* Mg2InS2Br3 (C2/m): r2SCAN volume 27.2 Å³ per atom
* ordered LiIn0.5Ga0.5 (#216): PBE net moment 0.00 μB per atom
* K2CaMgF6 (Fm-3m): PET-MAD-S 1.6 (machine-learned potential) (remark: doubtful: the cell and its end members may not have kept one structure) energy of mixing from KMgF3 and KCaF3 in the Pm-3m structure -3.866 meV/atom
* Ag2SrSiSe4 (#23): r2SCAN hole mass in the heaviest direction 0.659 mₑ, holes' distance to the next band at their edge 1.74 eV
* LiAuO2 (#12): HSE06 calculated band gap 3.00 eV
* Nb3TeCl7 (#156): r²SCAN+rVV10 net moment 0.00 μB per atom
* ordered Hf0.5Zr0.5NbN2 (#119): r2SCAN calculated band gap 0.00 eV
* LaAc3Fe4O12 (#204), double counting: following, kelvin: 600: PBEsol+DMFT at 600 K magnetic ions' share of the states at the poorer edge of the gap by DMFT, taken as 0 if there is no gap or a wide band sets it 45 %
* Ca2CoH6 (#225): r2SCAN energy of formation -0.58 eV per atom
* TaNbC (#156): PBE volume 14.1 Å³ per atom
* fcc Ca, ε_biax = -1.5% in the (001) plane: PBE+D3(BJ) density of states within about 0.2 eV of the Fermi level 1.265 states/eV per atom, mean Fermi velocity 3.545 10⁵ m/s, Drude plasma energy (mean over directions) 3.893 eV, Drude plasma energy (in the basal plane) 3.918 eV, Drude plasma energy (along c) 3.842 eV, resistivity times mean free path, ρλ (mean over directions) 12.45 10⁻¹⁶ Ω m²
* BeS2O7 (#113): r²SCAN+rVV10 net moment 0.00 μB per atom
* MoTaC2 (#164): PET-OMat-S (machine-learned potential) lowest optical phonon at the zone centre (negative if imaginary) 127.4 cm⁻¹
* BaCuScSe3 (#63): HSEsol energy of formation -1.76 eV per atom
* Zr2Ru3Sb2 (R3m): r2SCAN highest zone-centre line's slope with pressure 1.76 cm⁻¹ per GPa, highest zone-centre line's Grüneisen parameter 1.43, highest Raman-active line's slope with pressure 1.76 cm⁻¹ per GPa, least Grüneisen parameter of a zone-centre line above 50 cm⁻¹ 1.31, bulk modulus under hydrostatic pressure 180 GPa, highest vibration at Γ, without the longitudinal shift 222 cm⁻¹
* Cu5O2Cl6 (#2): r²SCAN+rVV10 net moment 0.00 μB per atom
* rhombohedral AlF3: PBE (remark: doubtful) hole mass (harmonic mean over directions) 3.029 m_e
* BiGaO3 (Cm): DD-r²SCANH with spin-orbit coupling calculated band gap 3.63 eV
* Li2BiSbS4 (#5): HSE06 net moment 0.00 μB per atom
* Cs2CrP2 (#84): r²SCAN+rVV10 density 3.83 g/cm³, energy above competing phases 95 meV/atom, cohesive energy 2.92 eV/atom
* La3SbO3 (#12): r²SCAN+rVV10 shear modulus 36 GPa, Young's modulus 95 GPa
* LiPd2Pb (#225), (110) face: r2SCAN work function 4.03 eV
* ZrVC2 (#123): PBEsol elastic Debye temperature 795.6 K
* B2 RhAl (#221): r2SCAN resistivity at 300 K 4.2 μΩ cm
* KSiHS (#12): r²SCAN+rVV10 energy of formation -0.76 eV per atom
* GeTi2O6 (#21), keeping the GeHf2O6 lattice: HSEsol calculated smallest direct gap 4.459 eV
* Li18Ge4O17 (#82): r2SCAN energy of formation -2.08 eV per atom
* Al(OH)F2 (#62): PBE energy of formation -2.67 eV per atom
* δ′-LiAl3 (#221): PET-OMat-S (machine-learned potential) energy of formation -0.09 eV per atom
* NiCuBe2 (#225): r2SCAN calculated band gap 0.00 eV
* MnReBr6 (#162): r²SCAN+U+rVV10 largest atomic moment 4.48 μB, magnetisation 0.00 T, lead of parallel spins over the best other order -82.9 meV per magnetic atom
* AlB2-type YB2 (#191): BLYP volume 12.4 Å³ per atom [experiment: volume 12.12 Å³/atom (diffraction)]